Compound  Symmetry  System  Functional  Remark  Result  experimental value
Mg2PdO4  Cmmm  -  AM05  -  atomic volume 11.0 Å^3/atom  -
K2NiF4-type Ba2ZrO4  -  -  DFT-r2SCAN  -  compression modulus 117 GPa  -
BeSiSb2  Amm2  -  MS1  -  calculated band-gap energy 0.00 eV  -
NaFeCr2O8  C2/m, #12  -  r²SCAN+U  -  m*_DOS (electrons) 8.8 mₑ; electron effective density of states (Nc) at 300 K 6.6e+20 cm⁻³; energy of the next same-spin conduction band above the lowest conduction band 0.06 eV; effective mass (holes) 2.9 mₑ; hole DOS effective mass 3.3 mₑ; NV (300 K) 1.5e+20 cm⁻³  -
TeO3  R-3c  -3% biaxial strain in the (11-20) plane  DFT-r2SCAN  -  E(ε) − E(0) 23.71 meV per atom; average in-plane normal stress (+ tensile, − compressive) -11.53 GPa  -
C28H18N4O8Zn2  P-1, #2  -  r²SCAN+rVV10 shifted to the HSE06 gap  -  long-wavelength limit of the optical refractive index n∞ 1.79; ε∞ 3.20; real refractive index (589 nm) 1.84; long-wavelength birefringence 0.289; double refraction for 589 nm light 0.320; Vd 21  -
Ba4InN  Cmcm, #63  -  r²SCAN+rVV10  -  bare plasma frequency ωpl 1.73 eV; Fermi-surface rms average of vF 2.69 ×10⁵ m/s; interconnect figure of merit ρλ 47.0 ×10⁻¹⁶ Ω m²; smallest principal plasma frequency 1.18 eV; maximum plasma energy ħω_p 1.97 eV; figure of merit ρλ along the optimal transport axis 38.1 ×10⁻¹⁶ Ω m²  -
AuCu2InSn4  P-3m1, #164  -  DFT-HSE06  -  density of states within about 0.2 eV of the Fermi energy 0.373 states/eV per atom  -
vlodavetsite (Ca2Al(SO4)2ClF2·4H2O)  -  -  DFT-HSE06  -  calculated min. direct gap 7.30 eV; calculated electronic band gap Eg with SOC included 7.23 eV  -
anorpiment (As2S3)  P-1, #2  -  r²SCAN and r²SCAN+rVV10  -  low-frequency dielectric constant 8.1  As2S3 (amorphous): static permittivity 7.9 (298 K, bulk glass, quasi-static)
AgCd2AlTe4  I-42m, #121  -  an optimally tuned hybrid with spin-orbit coupling  -  calculated band-gap energy 2.01 eV  -
Pt2Bi  C2/m, #12  -  DFT-r2SCAN  metallic, and in good metals electrons carry most of the heat  Pugh's ratio B/G 4.05; longitudinal sound velocity 2.54 km s⁻¹; vt 1.09 km s⁻¹; average sound speed v_avg 1.24 km s⁻¹; θD 133 K; amorphous limit of the lattice thermal conductivity 0.35 W/(m K)  -
film of cubic Ir(110) on tetragonal InGaP2(112) [zincblende (110)], lattice match 3  -  -  r²SCAN+rVV10 with HSE06 band edges  this method failed a lab check: a barrier's change between two metals on one substrate  Schottky barrier to the conduction band 1.04 eV; Schottky barrier to the valence band 0.739 eV  -
Sc3GaSe3S3  R3  -  MACE-MPA-0 (machine-learned potential)  -  C44 26.68 GPa; Poisson's ratio from the Hill-averaged bulk and shear moduli 0.324; longitudinal sound velocity vl (polycrystalline) 5.048 km s⁻¹; polycrystalline shear wave velocity 2.577 km s⁻¹; Debye temperature derived from elastic moduli 305.7 K  -
Ba2YBiO6  C2/m  -  r²SCAN+rVV10  -  atomic volume 15.7 Å^3/atom  Ba2YBiO6 (Fm-3m): volume 15.73 Å³/atom (diffraction)
BiSiTe3  R-3, #148  -  r²SCAN shifted to the HSE06 gap + spin-orbit coupling  -  long-wavelength limit of the optical refractive index n∞ 4.11; ε∞ 16.9; real refractive index (589 nm) 4.05; long-wavelength birefringence 0.517; double refraction for 589 nm light 0.835; direct optical absorption onset E_onset at 1 μm⁻¹ 0.67 eV  -
(IO)2SO4 (2L)  -  -  r²SCAN+rVV10  -  separation work 0.265 J/m²; shear stiffness 21.1 GPa/nm; van der Waals gap (nucleus to nucleus) 2.209 angstrom  -
Ga2Si2O7  C2/m  -  DFT-r2SCAN  -  Frohlich constant for electrons 2.13; polaron binding energy for electrons 149 meV; electron polaron effective mass 0.60 mₑ; average ħω_LO 68 meV  -
LiLa2IrO6  P21/c  -  DFT-r2SCAN  -  E_above_hull 0.0 meV per atom; cohesive energy Ec 5.94 eV per atom; density 7.72 g/cm³; energy of formation including the spin-orbit interaction -2.595 eV per atom; atomisation energy per atom including spin-orbit effects 5.87 eV per atom  -
Bi3BS6  Cmc21  -  DFT-r2SCAN  -  E_above_hull 73 meV per atom; cohesive energy Ec 3.45 eV per atom; density 5.91 g/cm³; energy of formation including the spin-orbit interaction -0.270 eV per atom  -
Sc2Ti2O7  C2/m, #12  -  DFT-HSE06  -  calculated min. direct gap 5.57 eV; calculated electronic band gap Eg with SOC included 5.44 eV  -
Hf3ZrSn2  P-4m2  -  PET-OMat-S (machine-learned potential)  -  minimum optical phonon frequency ω_min at the Γ point (imaginary modes negative) 54.86 cm^-1  -
AgP10  P-1  -  r²SCAN+rVV10  -  E_above_hull 4 meV per atom; cohesive energy Ec 3.53 eV per atom; density 2.90 g/cm³  -
Be4SiN4  Pnnm, #58  point defect Cu_i  r²SCAN, against HSE06's band edges  -  position of the defect's donor level below E_CBM 1.15 eV; deepest defect transition level, from the nearer of the VBM and CBM 1.28 eV  -
GdNpO4  P4/mmm, #123  -  r²SCAN+U  -  E_above_hull 7 meV per atom; density 9.86 g/cm³  -
NbPt2SSe5  P3m1, #156  -  r²SCAN+rVV10  -  formation enthalpy -0.61 eV per atom  -
Hg3Zn2Te5  I-4m2  -  DFT-r2SCAN  doubtful: the gap is so narrow that the bands may be inverted  electron band mass 0.03 mₑ  -
AgSbSe  Pnma, #62  -  DFT-HSE06  -  calculated band-gap energy 0.61 eV  -
Mg2Pd3P2  C2/m, #12  -  DFT-r2SCAN  -  reflectance at 450 nm 40 %; reflectance at 550 nm 47 %; reflectance at 633 nm 48 %; reflectance at 650 nm 49 %  -
Cu3Sb  Fm-3m  -  DFT-r2SCAN  -  number of electrons in occupied 3d states per Cu atom 9.8; barycentre of the filled part of the Cu 3d band referenced to the Fermi energy -3.71 eV; number of electrons in occupied 5s states per Sb atom 1.7; barycentre of the filled part of the Sb 5s band referenced to the Fermi energy -10.63 eV; number of electrons in occupied 5p states per Sb atom 4.1; barycentre of the filled part of the Sb 5p band referenced to the Fermi energy -4.84 eV  -
K2MgB4N4H20  I41/a, #88  -  DFT-r2SCAN  -  average net Bader charge per K atom 0.87 e; average net Bader charge per Mg atom 1.72 e; average net Bader charge per B atom 1.94 e; average net Bader charge per N atom -1.54 e; average net Bader charge per H atom -0.25 e  -
TlAgMgCl6  P-31c  -  r²SCAN+rVV10  -  E_above_hull 5 meV per atom; cohesive energy Ec 3.00 eV per atom; density 4.23 g/cm³; energy of formation including the spin-orbit interaction -1.296 eV per atom  -